According to r²SCAN, MoU2 in Fmmm has an EFG Vzz (Mo) of 7.31 ×10²¹ V/m², a molybdenum electric field gradient (EFG) asymmetry parameter of 0.17, a modulus of the molybdenum nuclear quadrupole coupling e²Qq/h of 3.89 MHz and a highest zero-field quadrupole resonance frequency of the Mo nuclei of 1.16 MHz.
At the r²SCAN level, AlAg2BO4 in I-4 shows an electron effective mass of 0.39 m0.
According to the RPA on formation and cohesion (on r²SCAN's orbitals), Be12Nb in I4/mmm has an ACFDT-RPA formation energy of -0.15 eV per atom and a cohesive energy E_coh from ACFDT-RPA of 3.63 eV per atom. In the lab, Be12Nb (I4/mmm) shows a formation enthalpy of -0.10007 eV/atom (298.15 K).
According to r²SCAN, Mn2Ta4N in Fd-3m has a closest Ta–N contact distance of 2.19 Å and a closest Ta–Mn contact distance of 2.53 Å.
At the r²SCAN level, Ni3Fe in C2/m shows an electronic DOS at the Fermi energy of 0.95 per eV per atom.
According to r²SCAN, PtNiFeMo in I-4m2 has a molybdenum electric field gradient (EFG) asymmetry parameter of 0.00, an EFG Vzz (Fe) of 3.58 ×10²¹ V/m² and an iron electric field gradient (EFG) asymmetry parameter of 0.00.
According to r²SCAN+rVV10, AlNO4 in Cm has a magnetic moment of 0.0 Bohr magnetons per atom.
According to GGA-PBEsol, AuCaBaP in F-43m has a cell volume per atom of 26 Å³ per atom.
According to HSE, ZrHfGe2 in P2_1/m (4/4 superlattice) has a formation energy from the elements of -0.8 eV per atom.
According to r²SCAN+U, MoCrO3 in R-3 has an EFG Vzz (Cr) of 0.34 ×10²¹ V/m², a chromium electric field gradient (EFG) asymmetry parameter of 0.00, a modulus of the chromium nuclear quadrupole coupling e²Qq/h of 1.23 MHz, a highest zero-field quadrupole resonance frequency of the Cr nuclei of 0.614 MHz, an EFG Vzz (Mo) of -2.11 ×10²¹ V/m² and a molybdenum electric field gradient (EFG) asymmetry parameter of 0.00.
At the r²SCAN level, Sn3Nb in Imm2 shows an ε2^inter(0.5 eV) of 22, an ε2^inter(0.75 eV) of 16, an ε2^inter(1 eV) of 17, an ε2^inter(1.25 eV) of 19, an ε2^inter(1.5 eV) of 19 and an ε2^inter(2 eV) of 29.
At the HSE level, P on Si's site next to a vacancy of Hf in HfSiO4 in I41/amd (remark: the host may rearrange around P_Si–v_Hf(+1); P_Si–v_Hf can rearrange into a lower defect) shows a (+1/−1) thermodynamic transition level above the valence band edge of 1.43 eV and a (+1/−1) thermodynamic transition level below the conduction band edge of 5.81 eV.
At the r²SCAN level, the point defect Pb_Al in AlScY2N4 in I-4 (site fraction 1/4) shows a lattice constant a of 5.071 Å, a c of 9.710 Å, an average distance from the dopant site to its 4 nearest neighbors of 2.327 Å and a change in average atomic volume of 3.889 %.
At the r²SCAN level, CdSrCsF6 in Imma shows a number of electrons in occupied 5p states per Cs atom of 6.0, a centre of gravity of the occupied Cs 5p states with respect to the top of the valence band of -4.42 eV, a number of electrons in occupied 4d states per Cd atom of 9.7, a centre of gravity of the occupied Cd 4d states with respect to the top of the valence band of -5.71 eV, a number of electrons in occupied 2p states per F atom of 5.7 and a centre of gravity of the occupied F 2p states with respect to the top of the valence band of -1.43 eV.
At the r²SCAN with HSE06 band edges level, Cu vacancy in Cu2CdSnS4 in Pmn21 (in the growth that favours it most) shows a formation energy at the VBM for charge state 0 of 1.04 eV and a formation energy at the VBM for charge state -1 of 1.11 eV.
At the HSE level, Ta2LiNaS4 in P-3m1 shows a computed direct gap Eg^dir of 2.03 eV, a computed band-gap energy (incl. SOC) of 1.05 eV and a computed direct band gap with SOC of 1.88 eV.
According to r²SCAN with HSE06 band edges, the point defect Sr_i in Al2SrS4 in Fddd (remark: further charges may be stable) has a photoluminescence linewidth at 300 K for recombination of a valence-band hole with the defect in charge state +1 of 0.33 eV.
At the HSE06 + spin-orbit coupling level, holes in CoTaSi in Pnma shows a max. power factor/τ (T = 300 K) of 1.4 ×10¹⁰ W/(m K² s), a max. power factor/τ (T = 600 K) of 1.7 ×10¹⁰ W/(m K² s) and a max. power factor/τ (T = 900 K) of 1.4 ×10¹⁰ W/(m K² s).
At the r²SCAN level, MoScSi in P-62m shows a shear modulus of 78 GPa and an elastic modulus of 198 GPa.
According to r²SCAN, the neutral point defect Na_Ca in CaNaClBr2 in Cmcm (periodic cell with 30 atoms) has a computed largest energy gap near the Fermi level of 4.949 eV and a computed energy gap between occupied and unoccupied states of 0.000 eV.
According to r²SCAN+rVV10, NiPS3 in C2/m has a computed energy band gap of 1.4 eV. Experiment gives NiPS3 (C2/m) a band gap of 1.8 eV (monoclinic layered, single crystal, spectroscopic ellipsometry).
At the r²SCAN+rVV10 with HSE06 band edges level, the cubic KZnF3(100)/orthorhombic PbZrO3(001) heterointerface shows a hole barrier from KZnF3 into PbZrO3 of -1.87 eV and an electron barrier from PbZrO3 into KZnF3 of 0.977 eV.
At the r²SCAN+rVV10 level, AlYS3 in Ama2 shows a formation energy from the elements of -1.8 eV per atom.
At the r²SCAN level, Ca2Au7Sn2 in C2/m shows a Drude plasma energy ħΩ_p of 4.67 eV, a r.m.s. Fermi speed of 6.56 ×10⁵ m/s, a ρ0 × λ of 16.3 ×10⁻¹⁶ Ω m², a minimum unscreened plasma frequency of 4.06 eV, a ħω_p (max) of 5.29 eV and a resistivity scaling figure of merit ρλ for the best axis of 13.2 ×10⁻¹⁶ Ω m².